We ran MN15 on In₂ZnGeO₆ (R3, No. 146) and found that its theoretical smallest direct gap is 5.350 eV.
We ran sX-LDA on BeRbP (P6₃/mmc, No. 194) and found that its theoretical smallest direct gap is 1.115 eV.
When SrSnS2 (Cm) (on the lattice of SrSnSe2) is calculated with HSEsol, the theoretical smallest direct gap is 1.319 eV.
We ran HSE06 on Sr₂AsBr (R-3m, No. 166) ((0001) in-plane biaxial strain of +3.6%, no out-of-plane cell relaxation) and found that its theoretical smallest direct gap is 2.013 eV.
We ran HSE06 on MoRb₂O₂S₂ (C2/c, No. 15) and found that its theoretical smallest direct gap is 3.357 eV.
When InGa2Al3As6 (P3m1) (-0.8% uniaxial strain along [11-20]) is calculated with PBEsol, the theoretical smallest direct gap is 0.526 eV.
When Zn₇MgS₅Se₃ (P3m1, No. 156) is calculated with TASK, the theoretical smallest direct gap is 3.186 eV.
We ran HSE06 on CaCl2-type platinic oxide and found that its theoretical smallest direct gap is 2.110 eV.
We ran LDA on ZnAu₂SiS₄ (I-4, No. 82) and found that its theoretical smallest direct gap is 0.525 eV.
We ran WC on double perovskite strontium aluminum niobate and found that its theoretical smallest direct gap is 3.021 eV.
We ran PBEsol on ZnHg₂PbS₄ (R3m, No. 160) and found that its theoretical smallest direct gap is 0.483 eV.
We ran BLYP on a (11-20) slab of Li₆AsSb (P-6m2, No. 187) (film thickness 6.7 Å) and found that its theoretical smallest direct gap is 0.947 eV.
When rock-salt rubidium fluoride (uniaxial [001] strain of +2%) is calculated with HSE06@PBE, the theoretical smallest direct gap is 7.879 eV. In the lab, unstrained RbF (cubic NaCl, Fm-3m) shows a band gap of 10.0 eV.
When Al2B4PAs5 (Cm) is calculated with r2SCAN0, the theoretical smallest direct gap is 2.140 eV.
We ran r2SCANh on PdTe₂Br₆ (P-1, No. 2) (under 2 GPa) and found that its theoretical smallest direct gap is 2.038 eV.
We ran r2SCAN+D3(BJ) on SiCl₃ (R-3, No. 148) (under 6 GPa) and found that its theoretical smallest direct gap is 5.416 eV.
When TiN₂O₆F₂ (P-3m1, No. 164) is calculated with GW (G0W0 from r2SCAN), the theoretical smallest direct gap is 3.108 eV.
We ran HSE06 on Al₂Ga₃BAs₆ (P3m1, No. 156) (+1.6% isotropic strain within the (0001) plane) and found that its theoretical smallest direct gap is 0.581 eV, its energy relative to the unstrained cell is 5.854 meV/atom and its mean in-plane stress, positive in tension is 2.669 GPa.
We ran r²SCAN on Bi₂AcLi₂Na (P-3m1, No. 164) and found that its theoretical smallest direct gap is 1.285 eV.
We ran HSE06 on BaSe₂S (Cc, No. 9) and found that its theoretical smallest direct gap is 2.816 eV.
When PtSnS₂Se₂ (P-3m1, No. 164) (+1% isotropic strain within the (0001) plane) is calculated with HISS, the theoretical smallest direct gap is 1.989 eV.
We ran HSE06 on Al₃InAs₂P₂ (P3m1, No. 156) and found that its theoretical smallest direct gap is 2.409 eV.
We ran PBEsol on LaAsO4 (I41/a) (on the lattice of LaSbO4) and found that its theoretical smallest direct gap is 3.620 eV.
We ran HSE06 on CdPb3Se3Te (R3m) and found that its theoretical smallest direct gap is 2.133 eV.
We ran MS2 on AlAuTi (F-43m, No. 216) and found that its theoretical smallest direct gap is 0.820 eV.
When CGSe (P4₂/m, No. 84) is calculated with HSE06, the theoretical smallest direct gap is 3.390 eV. Experimentally, CuGaSe2 (chalcopyrite, I-42d) has a band gap of 1.7 eV.
We ran HSE06 on a (001) slab of potassium tetraiodoaurate(III) (P2₁/c, No. 14) (film thickness 20.3 Å) and found that its theoretical smallest direct gap is 1.273 eV.
We ran WC on Pd₂TlRbCs₂S₄ (Cm, No. 8) and found that its theoretical smallest direct gap is 1.271 eV.
We ran WC on RuHfTe (F-43m, No. 216) and found that its theoretical smallest direct gap is 0.266 eV.
When PtRaCl₆ (R-3m, No. 166) (+1.5% isotropic strain within the (0001) plane) is calculated with r²SCAN, the theoretical smallest direct gap is 1.904 eV.
When Bi4O7 (P-1) (+2% biaxial strain in the (001) plane) is calculated with evGW0@r2SCAN, the theoretical smallest direct gap is 2.722 eV. In the lab, unstrained Bi4O7 (P-1) shows a band gap of 1.89 eV (optical gap quoted from earlier work).
When Ca₄N₂HI (R-3m, No. 166) is calculated with HISS, the theoretical smallest direct gap is 3.696 eV.